Simulation summary

With r²SCAN+rVV10 and r²SCAN, we obtain for rhombohedral ordered ZnTe0.5Se0.5 in R3m, rhombohedral an elastic modulus c11 of 101 GPa, an elastic modulus c12 of 39.7 GPa, an elastic modulus c13 of 34.4 GPa, an elastic modulus c33 of 109 GPa, an elastic modulus c44 of 23.4 GPa and an elastic modulus c14 of -9.5 GPa.

With DFT (PBEsol), we obtain for a slab cut parallel to the (110) plane of Ga2NP (about 9 Å thick (on the ordered crystal's own axes), with As for the outermost P) an electron affinity of 3.94 eV.

Calculations on Si substituting for B (Si_B) in monoclinic BiSnBS4 in P2_1, monoclinic with r²SCAN+rVV10 with HSE06 band edges yield a no-phonon line energy for hole trapping by the defect in charge state 0 of 1.25 eV, a lattice relaxation energy for hole capture by the 0 charge state of 0.64 eV, a mean energy of the phonons coupled to hole capture by a centre of charge 0 of 20 meV, a lower-bound Huang-Rhys factor for capture of a hole by the defect with charge 0 of 32.9, a ΔE_b (classical, nonradiative hole capture, q = 0) of 0.14 eV and a PL peak position for radiative hole capture by the 0 charge state of 0.61 eV.

Calculations on monoclinic Ba5Sb2 in C2/c, monoclinic with HSE06 hybrid DFT yield a calculated E_g^dir of 0.18 eV and a calculated band-gap energy (incl. SOC) of 0.16 eV.

Calculations on holes in tetragonal PrTeCl in P4/nmm, tetragonal with HSE06 hybrid DFT yield an absolute Seebeck coefficient S(T = 300 K) at doping level N = 1e+18 cm⁻³ of 505 μV K⁻¹, an absolute Seebeck coefficient S(T = 300 K) at doping level N = 1e+19 cm⁻³ of 309 μV K⁻¹, an absolute Seebeck coefficient S(T = 300 K) at doping level N = 1e+20 cm⁻³ of 134 μV K⁻¹ and an absolute Seebeck coefficient S(T = 300 K) at doping level N = 1e+21 cm⁻³ of 20 μV K⁻¹.

Calculations on anti-K2NiF4-type Ba4Sb2O with AFQMC on cohesion (with the RPA's size correction) yield a cohesive energy from auxiliary-field quantum Monte Carlo of 4.00 eV/atom and a ratio of the correlation contribution to the total cohesive energy of 40 %.

Calculations on orthorhombic Ba2BiMgSe5 in Cmc2_1, orthorhombic with r²SCAN+rVV10 yield a mean Bader basin volume V_Bader of Ba of 27.0 Å^3, a mean Bader basin volume V_Bader of Bi of 23.6 Å^3, a mean Bader basin volume V_Bader of Mg of 6.8 Å^3 and a mean Bader basin volume V_Bader of Se of 36.5 Å^3.

Calculations on trigonal ordered ZnTe0.8Se0.2 in P3m1, trigonal with r²SCAN+rVV10 yield a phonon free energy F_ph(50 K) of 23 meV/atom, a phonon free energy F_ph(100 K) of 17 meV/atom, a phonon free energy F_ph(298 K) of -44 meV/atom, a phonon free energy F_ph(600 K) of -199 meV/atom and a phonon free energy F_ph(1000 K) of -465 meV/atom.

With HSE06 hybrid DFT, we obtain for TiMoC2 in R3m a min. optical phonon freq. at Γ (imag. as negative) of 229.2 cm^-1.

Calculations on the 121Sb Mössbauer spectrum of monoclinic Ge2SbS3 in P2_1/m, monoclinic with r²SCAN+rVV10 yield a Sb Mössbauer isomer shift with respect to InSb of -3.78 mm/s, an e²qQ for Sb of 17.27 mm/s, a zz component of the Sb electric-field-gradient tensor in its principal axis system of -39.4 ×10²¹ V/m² and an asymmetry parameter of the electric field gradient at Sb of 0.27.

Calculations on C15 HoPt2 with optB88-vdW yield an atomic volume of 18.8 Å³/atom. In experiments on it, the volume is 18.19 Å³/atom (diffraction).

Calculations on SrNbAsO6 in P312 with r2SCAN meta-GGA yield an incompressibility of 110 GPa.

With DFT-LDA, we obtain for V3S3SeTe2 in Cm a net magnetization of 0.00 μ_B/atom.

Calculations on monoclinic C26H19N3O6 in C2, monoclinic with r²SCAN+rVV10 yield an average Bader charge of C of 0.33 e, an average Bader charge of H of 0.15 e, an average Bader charge of O of -1.23 e and an average Bader charge of N of -1.33 e.

With r2SCAN meta-GGA, we obtain for tetragonal Rb3PdH5 in P4/mbm, tetragonal a r²SCAN bandgap excluding SOC of 3.07 eV.

Calculations on monoclinic ordered Cs0.4Li0.6I in C2/m, monoclinic with r²SCAN+rVV10 yield an average on-site force constant of Cs of 26 N/m, an average on-site force constant of Li of 26 N/m and an average on-site force constant of I of 34 N/m.